How well do first-principles methods describe Mn7SiO12 (I41/acd)?

Heat capacity at 300 K
- calculated, r2SCAN+U, quasi-harmonic to first order, at constant pressure, with the electrons' part, if any: 376 J/(K mol Mn7SiO12)
- expt.: 380.2 J/(mol K) (heat capacity, braunite, powder, 298 K, adiabatic calorimetry)
- expt.: 380.8 J/(mol K) (heat capacity, 298.15 K, evaluated compilation)

Volume
- calculated, GGA-PBEsol: 10.21 Å³/atom
- calculated, r2SCANh: 10.35 Å³/atom
- calculated, r2SCAN+U: 10.51 Å³/atom
- calculated, vdW-DF3-opt2: 10.37 Å³/atom
- calculated, revPBE: 10.87 Å³/atom
- calculated, RPBE: 10.96 Å³/atom
- calculated, LDA: 9.74 Å³/atom
- calculated, r²SCAN: 10.42 Å³/atom
- calculated, LAK: 10.68 Å³/atom
- calculated, B3LYP: 10.65 Å³/atom
- calculated, PBE0: 10.38 Å³/atom
- calculated, HSE: 10.39 Å³/atom
- calculated, vdW-DF-cx: 10.32 Å³/atom
- calculated, GGA-PBE: 10.62 Å³/atom
- expt.: 10.33 Å³/atom (diffraction)

Lattice constant a
- calculated, vdW-DF3-opt2: 9.448 Å
- calculated, rVV10: 9.541 Å
- calculated, PBE0: 9.436 Å
- calculated, MS2: 9.424 Å
- calculated, HSE: 9.437 Å
- calculated, optB86b-vdW: 9.456 Å
- calculated, PBE+U: 9.604 Å
- calculated, LAK: 9.522 Å
- calculated, GGA-PBE: 9.53 Å
- calculated, LDA: 9.246 Å
- calculated, vdW-DF-cx: 9.428 Å
- calculated, B3LYP: 9.519 Å
- calculated, revPBE: 9.609 Å
- calculated, r²SCAN: 9.448 Å
- expt.: 9.426 Å (diffraction)
- expt.: 9.371 Å (braunite, X-ray diffraction)
- expt.: 9.408 Å (braunite)